First-principles data

chalcopyrite lithium gallium telluride, p-type carriers / r²SCAN + SOC / thermoelectric power (TEP) at 600 K with doping of 1e+18 per cubic centimetre 554 μV/K / thermoelectric power (TEP) at 600 K with doping of 1e+19 per cubic centimetre 361 μV/K / thermoelectric power (TEP) at 600 K with doping of 1e+20 per cubic centimetre 197 μV/K / thermoelectric power (TEP) at 600 K with doping of 1e+21 per cubic centimetre 78 μV/K
LiSmSn in P63mc / r²SCAN / L* (CIELAB colour) 74 / CIELAB red-green coordinate a* 1 / b* value 10 / CIELAB chroma 10
Y3.833In2.167WO12 in R-3, random alloy / HSE06 / theoretical band gap including spin-orbit coupling 4.45 eV
IrLaO$_{6}$Sr$_{2}$ in R-3, No. 148, temp. 300 K / r²SCAN / a-axis κ$_{ph}$ within one 100 nm crystallite 1.8 W m⁻¹ K⁻¹ / single-grain lattice thermal conductivity κ$_{l}$ (b axis, 100 nm grain) 1.8 W m⁻¹ K⁻¹ / lattice thermal conductivity along the c axis within a single 100 nm grain 1.4 W m⁻¹ K⁻¹
Ag$_{8}$Mg$_{3}$ in C2/m, No. 12 / r²SCAN / dip position in the reflection spectrum 430 nm / R at the reflectance dip 55 %
AuGa$_{3}$Sr$_{2}$Zn$_{4}$ in P-4m2, No. 115 / r²SCAN / unscreened Drude plasma energy 5.22 eV / lowest of the three principal unscreened plasma energies 4.28 eV / position of the lowest plasmon resonance 11.78 eV / negative of the ratio of the real to the imaginary part of the permittivity at 633 nm 0.34 / solar energy absorption of an opaque layer 33 % / T$_{lum}$ (film thickness 10 nm) 24 %
BTiW in Cmcm, No. 63 / r²SCAN / minimum B–B interatomic distance 1.82 Å / d$_{NN}$(Ti–B) 2.37 Å / d$_{NN}$(W–B) 2.47 Å
ZnS in P3m1, In on Zn's site, site 1b at 1/3 2/3 0.38, in the growth that favours it most / r²SCAN with HSE06 band edges (remark: further charges may be stable) / charge-state +1 formation energy (E$_{F}$ at the VB maximum) -1.54 eV / charge-state -1 formation energy (E$_{F}$ at the VB maximum) 4.61 eV
barium manganese fluoride (BaMnF$_{4}$) in Cmc2$_{1}$, No. 36 / rev-vdW-DF2 / lattice constant a 4.256 Å / b 15.062 Å / c-axis length 5.949 Å; vs measured: a = 4.237, b = 15.17, c = 6.021 Å (296 K, diffraction, on the paper's own axes)
GaNd$_{4}$S$_{9}$Sb in Aea2, No. 41 / r²SCAN (remark: 4f levels left out) / theoretical minimum direct band gap 2.58 eV / theoretical band gap including spin-orbit coupling 2.51 eV / theoretical SOC-corrected minimum direct gap 2.53 eV
InAl4Bi2Sb3 in I-4m2 / HSE06+D3 / V/N 30.1 Å³ per atom
aluminum diboride (AlB$_{2}$) in P6/mmm, No. 191 / BEEF-vdW / V/N 8.5 Å³ per atom
Cd$_{2}$LaPd in Cmcm, No. 63 / r²SCAN / L* (CIELAB colour) 81 / CIELAB red-green coordinate a* -3 / b* value 4 / CIELAB chroma 5
DyILi$_{2}$O$_{6}$ in R-3, No. 148 / r²SCAN shifted to the HSE06 gap / long-wavelength refractive index 1.82 / high-frequency dielectric constant ε$_{∞}$ 3.29 / real refractive index (589 nm) 1.84 / optical birefringence (λ → ∞) 0.024 / birefringence at 589 nm 0.026 / V$_{d}$ 47
CdSSe$_{5}$Zn$_{5}$ in Cm, No. 8 / Stillinger-Weber (force field) / Hill shear modulus 31.96 GPa / Young's modulus (Voigt–Reuss–Hill average) 83.18 GPa / ν$_{VRH}$ 0.301 / longitudinal sound velocity v$_{l}$ (polycrystalline) 4.653 km s⁻¹ / v$_{t}$ (polycrystal) 2.482 km s⁻¹ / Debye temperature from elastic wave velocities 289.8 K
Laves phase CsBi2 in Fd-3m / r²SCAN+rVV10 / bulk modulus K 33 GPa